DFT results

HSE gives CrZn3 (space group I4/mmm, no. 139) (↑↓↑↓ spin stacking of (001) planes) a density of states within about 0.4 eV of the Fermi level of 0.351 states/eV per atom and a largest spin moment on one atom of 3.742 μB. HSE predicts that NbHfPt2Te8 (space group C2/m, no. 12) has a density of states within about 0.4 eV of the Fermi level of 0.330 states/eV per atom. GGA-PBEsol gives ordered In1.5Ga0.5Sb (space group P-3m1, no. 164) a density of states within about 0.4 eV of the Fermi level of 0.372 states/eV per atom, a highest zone-centre vibration of the computed cell of 122.6 cm⁻¹ and an energy of mixing from In2Sb and Ga2Sb in the P63/mmc structure of 15.10 meV/atom. MS0 predicts that a Br_{Se} center (next to 2 Au and 1 Mn) in MnAuSe4 (space group P2/m, no. 10) (Br doping level: 12.5%) has a density of states within about 0.4 eV of the Fermi level of 0.264 states/eV per atom, a spin polarisation near the Fermi level of -40.71 %, a net spin moment of the cell of 3.082 μB and a largest spin moment on one atom of 2.018 μB. LAK predicts that Ni3O8 (space group R-3, no. 148) (remark: not the ground state) has a density of states within about 0.4 eV of the Fermi level of 0.274 states/eV per atom, a spin polarisation near the Fermi level of 92.18 % and a largest spin moment on one atom of 1.339 μB. AM05 gives MoMnAs (space group P-43m, no. 215) a density of states within about 0.4 eV of the Fermi level of 0.481 states/eV per atom. Measurements on UCuPO (P4/nmm) find an ordered moment of 2.42 μB (for U, 2 K, neutron powder diffraction). r²SCAN predicts that UCuPO (space group P4/nmm, no. 129) has a density of states within about 0.4 eV of the Fermi level of 0.456 states/eV per atom, a spin polarisation near the Fermi level of 86.89 % and a largest spin moment on one atom of 2.012 μB. HSE06+D3(BJ) gives a Cl_{S} center (site 1 of 3) in HfSnS3Te (space group P3m1, no. 156) (1/12 substitution) a density of states within about 0.4 eV of the Fermi level of 0.316 states/eV per atom.